Computed values

When Rb2AuInBr6 (space group P1) is calculated with r2SCAN+rVV10, the formation energy from the elements is -1.2 eV/atom. When Mg3PdPt (space group #63) is calculated with r2SCAN meta-GGA, the average Mg Bader charge is 1.54 e, the average Pd Bader charge is -1.90 e and the average Pt Bader charge is -2.70 e. When Mg2PtSn (space group Cmc21) is calculated with r2SCAN meta-GGA, the DOS at E_F with SOC is 0.31 per eV per atom. When a HgCdTe2(001) [zincblende (100)]/MgTa2O6(100) stack is calculated with r2SCAN+rVV10, the interfacial work of separation is 0.42 J/m2, the minimum atom–atom distance between film and substrate is 2.94 angstrom and the interfacial dipole shift is -0.57 eV. We ran r2SCAN meta-GGA on Sr3Ga3N5 (space group P-1) (at 600 K) and found that its phonon thermal conductivity along the a axis is 2.0 W m⁻¹ K⁻¹, its lattice thermal conductivity along the b axis is 1.9 W m⁻¹ K⁻¹ and its c-axis phonon thermal conductivity k_ph is 2.2 W m⁻¹ K⁻¹. We ran PET-MAD-S 1.6+D3(BJ) (machine-learned potential) on B5N4P (space group #82) and found that its lowest optical-branch frequency at the BZ center (negative for an imaginary mode) is 526.7 cm⁻¹, its mean phonon thermal conductivity κ_ph at a temperature of 300 K is 172.1 W m⁻¹ K⁻¹, its lattice thermal conductivity perpendicular to the c axis at 300 K is 171.4 W m⁻¹ K⁻¹, its κ_ph ∥ c at 300 K is 173.5 W m⁻¹ K⁻¹ and its κ_l,avg (300 K, no isotope scattering) is 195.4 W m⁻¹ K⁻¹. We ran r2SCAN meta-GGA on Ru4Ir3 (space group #176) and found that its calculated energy gap is 0.0 eV. We ran r2SCAN meta-GGA on the (10-10) facet of α-MnAs and found that its E_surf is 0.9 J/m2. When In2TeS2 (space group #109) is calculated with r2SCAN+rVV10, the electron effective mass for density of states calculations is 0.24 m_0, the N_c at 300 K is 2.9e+18 cm⁻³, the energy distance from the lowest conduction band to the next is 0.55 eV, the hole eff. mass is 3.7 m_0, the valence-band density-of-states effective mass is 8.9 m_0 and the effective density of states at the valence band edge at 300 K is 6.6e+20 cm⁻³. We ran r2SCAN meta-GGA on Pd4Pt5Ag2 (space group #12) and found that its interband contribution to ε_2 at 3 eV is 11 and its interband contribution to ε_2 at 5 eV is 4.9. When K2CaYbSb2 (space group #115) is calculated with r2SCAN+rVV10, the calculated energy gap is 0.2 eV. We ran HSE06 hybrid DFT on V(Ca)^{0} in Ca2LaAl9 (space group #12) (36-atom simulation cell) and found that its average DOS within approximately ±0.4 eV of the Fermi level is 0.386 states/eV per atom. We ran HSE06 hybrid DFT on Pb2FeNbO6 (space group #225) (remark: not the ground state) and found that its largest normal-mode wavenumber at the simulation cell's Brillouin-zone center is 835.5 cm⁻¹. When SrFeOS (space group P21/m) is calculated with r2SCAN meta-GGA, the VB1–VB2 splitting in the spin channel of the VBM is 0.00 eV. In experiments on GaV4S8 (F-43m), the bulk modulus is 116.3 GPa (single crystal, 295 K, single-crystal synchrotron X-ray diffraction in a diamond anvil cell). When GaV4S8 (space group F-43m) is calculated with BLYP, the incompressibility is 58 GPa. When BiCrTaO6 (space group #35) is calculated with r2SCAN+U, the per-atom electron population of the occupied Bi(6s) states is 1.4, the band center ε_6s − E_VBM of occupied Bi states is -8.87 eV, the per-atom electron population of the occupied Bi(6p) states is 1.1, the band center ε_6p − E_VBM of occupied Bi states is -5.31 eV, the per-atom electron population of the occupied Cr(3d) states is 4.0 and the band center ε_3d − E_VBM of occupied Cr states is -2.77 eV.